Calculated properties

| Crystal | Symmetry | Case | Functional | Remark | Result | expt. |
|---|---|---|---|---|---|---|
| B2 RhY | Pm-3m | - | DFT-r2SCAN | - | calculated density 7.99 g/cc; energy relative to competing phases -81 meV atom⁻¹; atomisation energy per atom 5.65 eV atom⁻¹; DOS at E_F 0.44 per eV per atom | - |
| ScI2F | Immm | - | vdW-DF-cx | - | enthalpy of formation -2.17 eV atom⁻¹ | - |
| orthorhombic Al3Be2Cu3Ta4 | Amm2 | - | DFT-PBE | - | calculated density 10.11 g/cc; energy relative to competing phases 23 meV atom⁻¹; atomisation energy per atom 5.31 eV atom⁻¹; DOS at E_F 0.48 per eV per atom | - |
| Sr2Ag2I | P-6m2 | - | DFT-r2SCAN | - | calculated density 5.07 g/cc; energy relative to competing phases 16 meV atom⁻¹; atomisation energy per atom 2.89 eV atom⁻¹; DOS at E_F 0.45 per eV per atom | - |
| rock-salt lithium iodide | - | +1.5% biaxial strain in the (001) plane, other dimensions held | mBJ | - | computed smallest direct gap 5.651 eV | unstrained LiI (Fm-3m): band gap 5.9 eV |
| bcc sodium | - | -0.5% biaxial strain in the (110) plane | DFT-PBEsol | - | mean density of states in a window of roughly ±0.2 eV centred on E_F 0.457 states/eV per atom; average electron speed at the Fermi level 10.71 10⁵ m/s; isotropically averaged Drude plasma energy 6.032 eV; direction-averaged ρλ 13.96 10⁻¹⁶ Ω m²; energy difference ΔE with respect to the unstrained lattice 0.025 meV atom⁻¹; mean in-plane normal stress in the tension-positive convention -0.051 GPa | unstrained Na (Im-3m): plasma energy 5.91 eV (from optical plasma edge, core polarisation neglected) |
| Gd2UO5 | R-3m | - | DFT-r2SCAN | - | maximum local magnetic moment 6.84 μ_B; net magnetization 0.00 T; min(E_non-FM) − E_FM -7 meV per magnetic atom | - |
| TiOF2 | Pm | - | DFT-HSE06 | - | computed E_g (direct) 4.43 eV; calculated density 3.03 g/cc | TiOF2 (cubic, Pm-3m): density 3.09 g/cm³ (X-ray diffraction) |
| trigonal Cu2SrKP2 | P-3m1 | - | r2SCAN+rVV10 | - | atomic volume 21.4 Å3/atom | - |
| akermanite dicalcium magnesium disilicate | - | temperature: 1600 | PET-MAD, by heating in classical dynamics | - | temperature of the first symmetry change of the time-averaged structure in molecular dynamics with a universal interatomic potential 150 K | - |
| tetragonal ZnBePt2 | P4/mmm | - | DFT-r2SCAN | - | computed band gap E_g 0.00 eV | - |
| cubic HgAu4Na | F-43m | - | DFT-PBEsol | - | logarithmic average phonon frequency ω_log 5.2 meV; London penetration depth λ_L in the clean limit 54 nm; intrinsic coherence length ξ_0 5251 nm; λ⟨ω²⟩ 21 meV² | - |
| zinc-blende gallium phosphide | - | - | PET-OMAD-S (machine-learned potential) | - | Voigt-Reuss-Hill Poisson ratio ν_VRH 0.259; aggregate compressional wave velocity V_P 5.769 km s⁻¹; transverse acoustic velocity v_T in polycrystalline form 3.289 km s⁻¹; elastic-constant Debye temperature T_D 400.2 K | Poisson's ratio 0.31 (single crystal), longitudinal speed of sound 6.32 km/s (298 K), transverse speed of sound 3.75 km/s, Debye temperature 436 K (calorimetric, low-temperature limit) |
| (100) orthorhombic ordered In0.8Ga0.2As surface | Imm2 | 6.5 Å film | SCAN | - | computed smallest direct gap 0.871 eV | In0.8Ga0.2As (alloy, zinc blende, F-43m): band gap 0.51 eV (film, 300 K, photoluminescence) |
| NbMo2 | I4/mmm | - | PET-OMAD-S (machine-learned potential) | without LO-TO splitting | ω_max(Γ) 255 cm-1 | - |
| hexagonal CsAu (cesium auride) | P-62m | - | r2SCAN+rVV10 | - | enthalpy of formation -0.23 eV atom⁻¹ | - |